rhombohedral CrNiF6 (chromium nickel fluoride) [R-3], (0001) in-plane biaxial strain of -1% | hybrid DFT (HSE06) | length of lattice vector a 5.021 Å | c-axis lattice parameter 13.28 Å | volumetric mass density 3.861 g/cm^3 | mean nearest-neighbour distance 1.840 Å | shortest bond length from F to its first coordination sphere 1.816 Å | d_max from F to its first coordination shell 2.004 Å
tetragonal europium dicarbide (EuC2) [I4/mmm], (001) in-plane biaxial strain of +3% | DFT (PBEsol) | length of lattice vector a 3.924 Å | c-axis lattice parameter 6.418 Å | volumetric mass density 5.916 g/cm^3 | mean nearest-neighbour distance 1.708 Å | shortest bond length from Eu to its first coordination sphere 2.571 Å | d_max from Eu to its first coordination shell 2.847 Å
A15 Nb3Te, Br_Te defect, 1 out of 16 | DFT (r2SCAN) | length of lattice vector a 5.268 Å | mean dopant–neighbour distance over the 12 closest atoms 2.955 Å | change in cell volume per atom 0.050 %
orthorhombic LaTi2Rh2 intermetallic [Fmmm] | DFT (r2SCAN) | length of lattice vector a 6.084 Å | unit cell dimension b 6.088 Å | c-axis lattice parameter 10.76 Å | volumetric mass density 7.339 g/cm^3 | mean nearest-neighbour distance 2.687 Å | mean separation ⟨d⟩ between rhodium and its 5 closest neighbors 2.568 Å
Y4Ag3Zn [P4/mmm], +2% biaxial strain in the (001) plane | DFT (r2SCAN) | length of lattice vector a 3.680 Å | c-axis lattice parameter 14.15 Å | volumetric mass density 6.453 g/cm^3 | mean nearest-neighbour distance 3.138 Å | shortest bond length from Y to its first coordination sphere 3.114 Å | d_max from Y to its first coordination shell 3.680 Å
monoclinic LiCrGe2O6 [P21/c] | r2SCAN+U | length of lattice vector a 9.528 Å | unit cell dimension b 8.738 Å | c-axis lattice parameter 5.349 Å | ∠(a, c) 103.00 deg; vs experiment: a = 9.792, b = 8.715, c = 5.335 Å (monoclinic pyroxene, low-temperature, 2 K, neutron powder diffraction, on the paper's own axes)
monoclinic BiVO2(SeO3)2 [P21/c] | r2SCAN0 | length of lattice vector a 6.797 Å | unit cell dimension b 7.091 Å | c-axis lattice parameter 27.178 Å | ∠(a, c) 90.15 deg
orthorhombic vanadium monotelluride (VTe) [Cmcm], +2.4% uniaxial strain parallel to [100] | DFT (PBEsol) | length of lattice vector a 4.308 Å | unit cell dimension b 7.214 Å | c-axis lattice parameter 5.365 Å | volumetric mass density 7.112 g/cm^3 | mean nearest-neighbour distance 2.728 Å | shortest bond length from V to its first coordination sphere 2.683 Å
Cd3PbTe4 [P-43m] | DFT (PBEsol) | length of lattice vector a 6.682 Å | volumetric mass density 5.872 g/cm^3 | mean nearest-neighbour distance 2.867 Å
orthorhombic bismuth selenide iodide (BiSeI) [Pnma] | B3LYP (remark: it relaxed far from the starting structure) | length of lattice vector a 9.640 Å | unit cell dimension b 4.368 Å | c-axis lattice parameter 13.256 Å; vs experiment: a = 8.697, b = 4.221, c = 10.574 Å (293 K, diffraction, on the paper's own axes)
Ir4CuAl3 [Pmmm], at 1.5 GPa | DFT (PBEsol) | length of lattice vector a 2.972 Å | unit cell dimension b 4.199 Å | c-axis lattice parameter 8.413 Å | volumetric mass density 14.45 g/cm^3 | mean nearest-neighbour distance 2.554 Å | mean first-shell distance at the Ir site 2.635 Å
triclinic Sc4La3BiO12 (scandium lanthanum bismuth oxide) [P1], (001) in-plane biaxial strain of -2% | DFT (r2SCAN) | length of lattice vector a 5.629 Å | unit cell dimension b 5.632 Å | c-axis lattice parameter 10.08 Å | volumetric mass density 6.320 g/cm^3 | mean nearest-neighbour distance 2.123 Å | shortest bond length from O to its first coordination sphere 2.022 Å
tetragonal In5N3As2 [I4/mmm], under 12 GPa pressure | DFT (r2SCAN) | length of lattice vector a 3.562 Å | c-axis lattice parameter 24.63 Å | volumetric mass density 8.138 g/cm^3 | mean nearest-neighbour distance 2.335 Å | shortest bond length from N to its first coordination sphere 2.149 Å | d_max from N to its first coordination shell 2.519 Å
tetragonal PtAg3 intermetallic [I4/mmm], Cu_Ag defect (site 1 of 2), 1 out of 24 | DFT (r2SCAN) | length of lattice vector a 4.057 Å | c-axis lattice parameter 8.009 Å | mean dopant–neighbour distance over the 12 closest atoms 2.815 Å | change in cell volume per atom -0.917 %
tetragonal SnGeSi4 [I-4m2] | DFT (r2SCAN) | length of lattice vector a 3.997 Å | c-axis lattice parameter 17.06 Å
Ti3Se4 [P63/m], Ir substituting for Ti, 1 in 12 | DFT (r2SCAN) | length of lattice vector a 9.880 Å | c-axis lattice parameter 3.594 Å | mean dopant–neighbour distance over the 6 closest atoms 2.609 Å | change in cell volume per atom -0.246 %